{"compound": "NiAs-type PtBi", "space_group": "P63/mmc", "method": "GGA-PBEsol", "elastic Debye temperature θD [K]": 180.3, "experiment": "Debye temperature = 157.6 K (single crystal, calorimetric, T^3 term of the low-temperature heat capacity in 0.1 T)"}
{"compound": "non-crystalline Ge24Sb15Se40Te21", "method": "r2SCAN+rVV10", "remark": "a learned potential made the glass", "harmonic cV at 500 K [J/g·K]": 0.261, "harmonic cV at 600 K [J/g·K]": 0.262}
{"compound": "CrPd3H", "space_group": "Pm-3m", "method": "r2SCAN meta-GGA", "plasma energy ħω_p [eV]": 4.22, "root-mean-square Fermi velocity [×10⁵ m/s]": 3.64, "ρ0λ product [×10⁻¹⁶ Ω m²]": 12.3}
{"compound": "RbZn2HP2O8", "space_group": "P-1", "system": "point defect V_Rb", "method": "HSE06 hybrid DFT", "remark": "further charges may be stable", "(0/1−) thermodynamic transition level above the valence band edge [eV]": 0.66, "(0/1−) thermodynamic transition level below the conduction band edge [eV]": 5.30}
{"compound": "amorphous Sb38Te46Se16", "method": "r2SCAN with HSE06's shift", "remark": "a learned potential made the glass", "n at 1550 nm": 4.602}
{"compound": "ScMg2Cl6", "space_group": "P-1", "method": "r2SCAN+rVV10", "E_form [eV per atom]": -2.22}
{"compound": "Zn3MgSe2Te2", "space_group": "P3m1", "system": "-3.6% biaxial strain in the (0001) plane, other dimensions held", "method": "vdW-DF2", "remark": "without LO-TO splitting", "highest Γ-point phonon frequency [cm-1]": 301}
{"compound": "YZnTe2", "space_group": "Amm2", "method": "r2SCAN+rVV10", "unscreened Drude plasma energy [eV]": 4.13, "minimum unscreened plasma energy over polarizations [eV]": 1.06, "lowest bulk plasmon energy [eV]": 1.32, "onset of interband transitions [eV]": 1.36, "width of the transparency window above the plasmon [eV]": 0.04, "opaque-surface solar absorptance α_sol [%]": 58}